Simulation summary

Crystal & Space group & Case & Functional & Remark & Result & experiment \\
\hline
Hf₂Pt₂InSb & I-42d & - & HSE06+SOC & - & intrinsic electrical conductivity in the a direction divided by the relaxation time at 600 K 0.00020 ×10¹⁸ per Ω m s; intrinsic electrical conductivity in the a direction divided by the relaxation time at 900 K 0.013 ×10¹⁸ per Ω m s; intrinsic c-axis conductivity normalised by the relaxation time τ at 600 K 0.00020 ×10¹⁸ per Ω m s; intrinsic c-axis conductivity normalised by the relaxation time τ at 900 K 0.013 ×10¹⁸ per Ω m s & - \\
rocksalt lithium hydride & - & - & r²SCAN & - & Frohlich constant for electrons 1.17; polaron binding energy for electrons 166 meV; electron polaron effective mass 0.43 m₀; dimensionless Fröhlich hole–phonon coupling constant 1.75; hole polaron binding energy 250 meV; polaron-renormalised hole mass 0.95 m₀ & - \\
HfTiIrCu & F-43m & - & r²SCAN & - & magnetization M 0.0 Bohr magnetons per atom & - \\
hexagonal Ge2Sb2Te5 & P-3m1 & - & r2SCAN+rVV10 & - & intensity reflection coefficient at 450 nm 74 %; intensity reflection coefficient at 550 nm 71 %; intensity reflection coefficient at 633 nm 70 %; intensity reflection coefficient at 650 nm 69 % & - \\
Sc₄RhCo₂Cd & R-3m & - & GGA-PBEsol & - & formation energy -0.4 eV atom⁻¹ & - \\
Ti₉Si₅Te₂ & P2₁/c & - & r²SCAN & - & B_0 126 GPa & - \\
fcc Ag (100)/tetragonal Ba₃TiS₅ (001) contact, coincidence cell 2 & - & - & r2SCAN+rVV10 with HSE06 band edges & this method failed a lab check: a barrier's change between two metals on one substrate & Schottky barrier to the conduction band 0.322 eV; Schottky barrier to the valence band 1.88 eV & - \\
dinickel silicide & - & film, in (100) orientation,, about 8 Å thick & GGA-PBEsol & - & lattice parameter a 3.392 Å; b 5.821 Å; mean NN distance 2.238 Å; thickness t measured between outermost atomic centres 6.911 Å & - \\
SrPdIn & Pnma & - & r²SCAN & - & formation energy -0.7 eV atom⁻¹ & - \\
Ca₃YZr₂N₆ & C2/m & - & r²SCAN & - & Ca-3d N(E_F) per eV per Ca atom 0.14; Y-4d N(E_F) per eV per Y atom 0.095; Zr-4d N(E_F) per eV per Zr atom 0.061; N-2p N(E_F) per eV per N atom 0.89 & - \\
Tl₃Ca₂US₆ & C2/m & - & r2SCAN+rVV10 & - & principal component of the electric field gradient at the calcium site 0.93 ×10²¹ V/m²; asymmetry parameter of the electric field gradient at Ca 0.41; unsigned quadrupole coupling constant (QCC) of Ca 0.920 MHz; highest nuclear quadrupole resonance frequency of calcium 0.194 MHz & - \\
Hf₄Zr₆Rh₉AuSn₂Bi₈ & P-4 & - & r²SCAN & - & shear modulus μ 57 GPa; E-modulus 150 GPa & - \\
RbPrSe₂ & R-3m & - & r2SCAN+rVV10 & - & energy spacing of the two uppermost valence bands 0.00 eV & - \\
PdGeS4 & P2/m & at 8 GPa & LDA & without LO-TO splitting & ω_max(Γ) 367 cm^-1 & - \\
La₃ScMg₂ & P4/mmm & - & r²SCAN & - & ε_2 at 0.5 eV excluding the intraband (Drude) term 55; ε_2 at 0.75 eV excluding the intraband (Drude) term 44; ε_2 at 1 eV excluding the intraband (Drude) term 39; ε_2 at 1.25 eV excluding the intraband (Drude) term 33; ε_2 at 1.5 eV excluding the intraband (Drude) term 26; ε_2 at 2 eV excluding the intraband (Drude) term 19 & - \\
BeSnSb₂ & I-42d & at 600 K & r2SCAN+rVV10 & - & frequency below which phonons contribute 50% of κ_L 30 cm^-1; frequency below which phonons contribute 90% of κ_L 79 cm^-1 & - \\
antimony trifluoride & Ama2 & - & BLYP & - & lattice parameter a 7.180 Å; b 8.080 Å; lattice constant c 5.382 Å & a = 7.26, b = 7.46, c = 4.95 Å (single crystal, single-crystal diffraction, on the paper's own axes) \\
Cu6NbVTe8 & P-42m & - & r2SCAN+rVV10 with HSE06 band edges & only lower bounds & p-type pinning level above the valence band edge -0.18 eV; n-type pinning energy below the conduction band minimum 0.00 eV & - \\
Mo (110)–CaMoO₄ (001) interface & - & - & r2SCAN+rVV10 & this method failed a lab check: a work of adhesion's change between two substrates & separation work 1.60 J m⁻²; effective work of adhesion min(W_sep, 2γ_metal) 1.60 J m⁻²; contact angle 122 ° & - \\
BaSr2MnPHF4 & R3m & - & r²SCAN & - & B_0 60 GPa & - \\
ScHfPt₆ & P4/mmm & - & r²SCAN & - & total DOS at the Fermi energy calculated with SOC 0.48 per eV per atom; binding energy per atom relative to free atoms (SOC included) 6.24 eV atom⁻¹ & - \\
Al3Re on amorphous HfSiO4 & - & - & r²SCAN & a learned potential made the glass & workfunction of the detached gate metal 4.095 eV; W_sep (unrelaxed) 1.545 J m⁻² & - \\
(11-20)-oriented YScCu₂O₄ surface & P-3m1 & 6.7 Å film & HSE & - & calculated smallest valence-to-conduction band gap at the same k-point 3.440 eV & - \\
Ba₃Rh(CN)₃ & P6₃/m & CB electrons & HSE06+SOC & - & maximum PF/τ at 300 K 3.8 ×10¹⁰ W/(m K² s); maximum PF/τ at 600 K 10 ×10¹⁰ W/(m K² s); maximum PF/τ at 900 K 17 ×10¹⁰ W/(m K² s) & - \\